Simulation summary

1. GaTaTe4 [P2/m, monoclinic], free-standing 2D crystal, 2 layers: PBE+D3(BJ) cleaving energy 0.55 J/m2
2. Ca2PbCl6 [P-31m]: GGA-PBEsol ρ 3.00 g/cm3
3. MoO3, free-standing 2D crystal, +1% uniaxial strain in its plane, at right angles to a shortest lattice vector, other dimensions held: HSE03 computed direct gap Eg,dir 4.055 eV
4. β-LiPb [Pm-3m]: PBE+D3 DOS near EF (about ±0.2 eV) 0.328 states/eV per atom, mean carrier speed at the Fermi energy 14.82 10⁵ m/s
5. 10-µm-thick 2H-SiC drift layer doped to 1 × 10¹⁶ cm⁻³: VASP (mBJ) (remark: an upper limit) log10 of the tunneling current at the breakdown voltage -20 A/cm²
6. Zr5TiTe2 [C2, monoclinic]: r²SCAN V/N 22.3 Å^3/atom
7. GeSi5N8 [Pm, monoclinic], C substituting for N (C(N)) (site 7 of 8), 1 in 16: r²SCAN net spin magnetic moment per cell 0.999 μB, maximum local spin moment 0.387 μB
8. CuSbI [P-3m1, trigonal], (0001) surface: HSE06, with the vacuum from r2SCAN+rVV10 surface ionization potential from the HSE06 hybrid functional 5.00 eV, surface EA (HSE06) 3.40 eV
9. RuRhSiAs [Pmn2_1, orthorhombic]: GGA-PBEsol formation enthalpy -0.59 eV atom⁻¹
10. FeAsO4 [I41md]: r2SCAN+U V/N 9.9 Å^3/atom [measured: FeAsO4 (P21/c): volume = 12.36 Å³/atom (diffraction)]
11. Ba2TiSnO6 [P4/mmm, tetragonal], -1.5% biaxial strain in the (001) plane: r²SCAN computed E_gap 3.24 eV
12. NiAsP [P2_1, monoclinic]: r²SCAN dissimilarity of the filled nickel d states to those of copper 0.12 eV
13. NaLuO2 [R-3m, rhombohedral]: r2SCAN+rVV10 formation enthalpy -3.11 eV atom⁻¹
14. fcc Cu, +2.25% biaxial strain in the (001) plane: r²SCAN basal-plane resistivity due to electron-phonon scattering at room temperature 1.752 micro-ohm cm, c-axis electron-phonon resistivity at room temperature 1.782 micro-ohm cm, λep 0.129, electron MFP at room temperature 38.81 nm [measured: unstrained Cu (Fm-3m): resistivity = 1.69 μΩ cm (293 K, pure), resistivity = 1.67 μΩ cm (pure copper), electron–phonon coupling constant = 0.08 (femtosecond pump-probe reflectivity)]
15. Pt2Si [I4/mmm, tetragonal], at 8 GPa: GGA-PBEsol a-axis length 3.897 Å, unit-cell edge length c 5.848 Å, ρ 15.64 g/cm3, mean nearest-neighbour distance 2.436 Å, shortest Si nearest-neighbour distance 2.436 Å, distance from silicon to the furthest atom in its first coordination sphere 2.436 Å [measured: Pt2Si (tetragonal, I4/mmm) at ambient pressure: a = 3.933, c = 5.91 Å; Pt2Si (α, ZrH2 type, I4/mmm) at ambient pressure: density = 15.196 g/cm³ (at 34 at.% Si, X-ray density)]
16. geikielite (MgTiO3): PET-OMAD-S (machine-learned potential) C44 81.68 GPa, Voigt-Reuss-Hill Poisson ratio ν_VRH 0.279, aggregate compressional wave velocity VP 8.527 km s⁻¹, shear sound speed (polycrystalline) 4.723 km s⁻¹, ΘD (elastic) 722.4 K [measured: longitudinal speed of sound = 8.38 km/s (ilmenite structure, polycrystal), transverse speed of sound = 4.49 km/s (ilmenite structure, polycrystal), Debye temperature = 687 K (from elastic constants, from the density and sound velocities measured by Liebermann)]